Calculated properties

compound, symmetry, theory, remark, result, measured
SrGeTeO6, "P312, no. 149", r2SCAN, -, density 5.24 g/cm³; energy above competing phases -58 meV/atom; cohesive energy 4.75 eV/atom, -
CuMnHfS4, Imma, HSE06, -, calculated least direct gap 0.67 eV, -
BeTe, F-43m, r2SCAN, without LO-TO splitting, top optical phonon 456 cm-1, "BeTe (F-43m): highest zone-centre phonon 461 cm⁻¹ (film, Raman scattering)"
Ni8GeAs2, "C2/m, no. 12", r2SCAN, -, resistivity times mean free path along worst axis 16.9 ×10⁻¹⁶ Ω m², -
Cu5Ga3, "Cmcm, no. 63", r2SCAN, -, states at the Fermi level 0.18 per eV per atom, -
Dy3Cu4Si4, "Immm, no. 71", r2SCAN, -, states at the Fermi level per eV per atom of its element (Dy 5d) 0.32; states at the Fermi level per eV per atom of its element (Cu 3d) 0.084; states at the Fermi level per eV per atom of its element (Si 3p) 0.17, -
RbNa2Sn2Cl7, "Imm2, no. 44", r2SCAN+rVV10, -, field gradient Vzz (Rb) 0.74 ×10²¹ V/m²; field gradient's asymmetry (Rb) 0.68; quadrupole coupling size (Rb) 2.40 MHz; highest NQR line (Rb) 1.29 MHz; field gradient Vzz (Na) 0.45 ×10²¹ V/m²; field gradient's asymmetry (Na) 0.71, -
CuBS2(101)/tetragonal ZrO2(001) interface, -, r2SCAN+rVV10 with HSE06 band edges, -, valence offset (film less substrate) 3.24 eV; conduction offset (film less substrate) 0.28 eV, -
YRuGe, "Pnma, no. 62", r2SCAN, -, "electrons per atom (filled shells, Ge 4p) 2.8; band centre from the Fermi level (filled shells, Ge 4p) -3.11 eV", -
Sc6IrTeSe, "P-62c, no. 190", PBEsol, -, energy of formation -0.9 eV/atom, -
Rb2GeI2Cl2, "I4/mmm, no. 139", r2SCAN+rVV10, -, field gradient Vzz (Cl) 12.9 ×10²¹ V/m²; field gradient's asymmetry (Cl) 0.17; quadrupole coupling size (Cl) 25.5 MHz; highest NQR line (Cl) 12.8 MHz, -
NaTbO2, "I41/amd, no. 141", r2SCAN, -, bulk modulus 107 GPa, -